Computed values

Compound & Symmetry & Functional & Cell volume per atom [Å³ per atom] & experimental value \\
\hline
Mg5Rh4Ir & P4/mmm & r²SCAN & 14.8 & - \\
orthorhombic CaZnVO$_4$ & Imma, No. 74 & r²SCAN & 12.2 & - \\
tetragonal Rb$_2$CoV$_2$O$_7$ & P-42$_1$m, No. 113 & r2SCAN+U & 17.8 & - \\
TiTaMo & C2/m & r²SCAN & 16.8 & - \\
orthorhombic BaTm$_2$CuO$_5$ & Pnma, No. 62 & r2SCAN+U & 13.2 & volume = 13.28 Å³/atom (diffraction) \\
monoclinic ErI$_3$ & C2/m, No. 12 & r2SCAN+rVV10 & 41.6 & - \\
orthorhombic Cd$_3$S$_2$Se & Cmc2$_1$, No. 36 & r²SCAN & 26.5 & - \\
tetragonal Pd$_5$InAs & P4/mmm, No. 123 & r²SCAN & 16.3 & - \\